Calculated properties

Cs3Tl3SrBr8 (R-3m, rhombohedral) by r2SCAN+rVV10 => zz component of the Sr electric-field-gradient tensor in its principal axis system 0.59 ×10²¹ V/m², η_Q(Sr) 0.00, magnitude of the Sr quadrupole coupling constant 4.35 MHz, highest nuclear quadrupole resonance frequency of strontium 0.725 MHz
brannerite-type MgV2O6 (C2/m, monoclinic) by r2SCAN with spin–orbit coupling => SOC-induced valence-band spin splitting 0.00 meV, coefficient α of the SOC-induced valence-band spin splitting 0.00 eV Å, magnitude of the conduction-band spin splitting 0.00 meV, linear spin-splitting coefficient of the conduction band 0.00 eV Å
In5AlP5As (Pm), Ga substituting for In (site 1 of 5), 1 in 20 by PBEsol => calculated widest DOS gap near the Fermi level E_F 0.649 eV, calculated highest occupied to lowest unoccupied eigenvalue gap 0.649 eV
Sc2ZnB2 (Cmmm, orthorhombic) by r2SCAN => L* (CIELAB colour) 68, CIELAB a* (+ red, − green) -4, b* -5, CIELAB chroma C* 6
Pr3Si2O7Cl3 (P2_1, monoclinic), at 600 K by r2SCAN => 100 × F_cubic/F_harmonic at classical thermal displacements 19, percent 4-phonon contribution to τ⁻¹ of heat-carrying phonons 15, 100 × κ_C/(κ_P + κ_C) 44
BiAlSe3 (Ama2, orthorhombic) by r2SCAN+D4 => volume 29.4 Å^3/atom
Mn2SiGe (P21) by PBEsol => total magnetic moment per atom 0.49 μB/atom; vs observed: MnSi0.5Ge0.5 (alloy, B20 cubic chiral, P213): saturation moment per atom = 0.5 μB (high-field magnetization)
Nb2RuIr5 (Pbam, orthorhombic) by r2SCAN => R at λ = 450 nm 65 %, R at λ = 550 nm 61 %, R at λ = 633 nm 61 %, R at λ = 650 nm 60 %
Al4SnO7 (Pmn21), In on Sn's site by DD-RSH-CAM => (+/0) defect level above the top of the valence band 1.70 eV, (+/0) defect level below the bottom of the conduction band 4.52 eV, (0/-) defect level above the top of the valence band 3.45 eV, (0/-) defect level below the bottom of the conduction band 2.77 eV
a-Bi2O3-Ta2O5-HfO2 (molar ratio 30.5:25.8:43.8) by r2SCAN+rVV10 (remark: a learned potential made the glass) => mass density 8.73 g/cm³
LaAgSnTe3 (P21/m), holes by HSE06 with spin–orbit coupling => thermopower at 900 K for a doping level of 1e+18 cm⁻³ 539 μV/K, thermopower at 900 K for a doping level of 1e+19 cm⁻³ 350 μV/K, thermopower at 900 K for a doping level of 1e+20 cm⁻³ 173 μV/K, thermopower at 900 K for a doping level of 1e+21 cm⁻³ 65 μV/K
Pd2Ag5Ga (Pbam) by r2SCAN => unscreened plasma frequency 4.95 eV, Fermi-surface rms average of v_F 7.12 ×10⁵ m/s, ρ_0λ product 15.7 ×10⁻¹⁶ Ω m², minimum plasma energy ħω_p 4.29 eV, ω_p,max 5.64 eV, ρ × λ (best axis) 12.5 ×10⁻¹⁶ Ω m²
C6H14O2S2 (P-1, triclinic) by r2SCAN+rVV10 => bulk modulus B_0 13 GPa
Tl2SrSnTe4 (I-42m, tetragonal) by PET-MAD-S 1.6 (machine-learned potential) => elastic stiffness coefficient c11 32.91 GPa, elastic stiffness coefficient c12 9.35 GPa, elastic stiffness coefficient c13 14.64 GPa, elastic stiffness coefficient c33 45.94 GPa, elastic stiffness coefficient c44 -2.42 GPa
Sc5N4 (R-3m, rhombohedral) by rVV10 => minimum optical phonon frequency ω_min at the Γ point (imaginary modes negative) 93.30 cm⁻¹
Sr5Zn2In (I4/mcm, tetragonal) by r2SCAN => local magnetic moment on In -0.10 μB